Measured properties

compound	unit cell volume (measured)
Na3SbO4 (P2/c, Z = 2, diffraction)	195.3 Å³, or 12.21 Å³ per atom
Nb3Bi (β-W type, Pm-3n, Z = 2, high-pressure phase)	150.6 Å³, or 18.82 Å³ per atom